Calculated properties

formula	space group	experiment	theory	atomic volume [Å³/atom]
TiMnGa$_{5}$	P4/mmm, no. 123	-	r2SCAN	15.7
Lu$_{4}$SbSe$_{3}$	I4/mmm, no. 139	-	PBEsol	22.9
SrCaInAl	F-43m	-	r2SCAN	29.5
ZrSiS	P4/nmm	volume 16.86 Å³/atom (diffraction)	r²SCAN0	16.9
EuZr$_{4}$S$_{8}$	R$\bar{3}$m, no. 166	-	r2SCAN	24.3
La$_{5}$Ga$_{2}$P	Pnma, no. 62	-	r2SCAN	29.9
B33 ZrNi	-	volume 16.65 Å³/atom (diffraction)	PET-OMATPES (a learned potential that was trained on r²SCAN), at its own relaxed structure and not DFT's	16.6
Lu$_{5}$Ge$_{3}$	P6$_{3}$/mcm, no. 193	-	r2SCAN	22.7